Values from experiment

[measured] Al4C3 (R-3m, 298 K): formation enthalpy = -207.3 kJ/mol
[measured] Cu3Se2 (P-421m, powder, 298.15 K): formation enthalpy = -98.9 kJ/mol
[measured] BaCl2 (Pnma, 298 K): formation enthalpy = -858.5 kJ/mol
[measured] Ge3Bi2Te6 (R-3m, powder, 298 K): formation enthalpy = -266.9 kJ/mol
[measured] CeAl2 (Fd-3m, powder, 300 K): formation enthalpy = -150 kJ/mol
[measured] Ho2O3 (Ia-3, powder, 298.15 K): formation enthalpy = -1883 kJ/mol
[measured] Hg2N6 (P21/c): formation enthalpy = 592 kJ/mol
[measured] Al2SiO5 (Pnma, 298.15 K): formation enthalpy = -2590 kJ/mol
[measured] Cu2ZnSnS4 (I-4): formation enthalpy = -467.6 kJ/mol
[measured] Sb2O3 (Pccn, 298 K): formation enthalpy = -708.7 kJ/mol
[measured] Cd(HO)2 (P-3m1, at 298 K): formation enthalpy = -561.1 kJ/mol
[measured] ZrIn2 (I41/amd, 298 K): formation enthalpy = -114.6 kJ/mol
[measured] BiTeCl (P63mc, at 298 K, from vapour pressures): formation enthalpy = -165 kJ/mol
[measured] PtGa (P213, by direct synthesis calorimetry): formation enthalpy = -115 kJ/mol
[measured] BP (F-43m, from β-rhombohedral boron and white phosphorus, at 298 K, by fluorine combustion calorimetry): formation enthalpy = -115 kJ/mol
[measured] PbS (Fm-3m, powder, 298 K): formation enthalpy = -98.13 kJ/mol
[measured] TiMn2 (P63/mmc, 298 K): formation enthalpy = -86.75 kJ/mol
[measured] FeI2 (P-3m1, 298.15 K): formation enthalpy = -118.7 kJ/mol
[measured] HfMn2 (P63/mmc, powder): formation enthalpy = -60.9 kJ/mol